RbNaTeCl6 [P312] by r2SCAN → lowest zone-center optical phonon frequency (negative if imaginary) 20.49 1/cm, one-third of the trace of the high-frequency dielectric tensor 2.764, isotropically averaged refractive index n(λ → ∞) 1.663, linear birefringence (e-ray index minus o-ray index) -0.064
H-phase Ti2AlN by r2SCAN (remark: metallic, and in good metals electrons carry most of the heat) → κel at 300 K from the Wiedemann–Franz relation 41 W m⁻¹ K⁻¹, B/G ratio 1.29, longitudinal wave velocity 8.86 km s⁻¹, transverse sound velocity 5.47 km s⁻¹, mean sound velocity vm 6.04 km s⁻¹, θ_Debye 763 K, minimum lattice contribution to the thermal conductivity 2.0 W m⁻¹ K⁻¹ [experiment: longitudinal speed of sound = 8700 m/s (211 MAX phase), transverse speed of sound = 5.328 km/s (polycrystal, resonant ultrasound spectroscopy), Debye temperature = 730 K (polycrystal, from elastic constants, ultrasonic pulse echo)]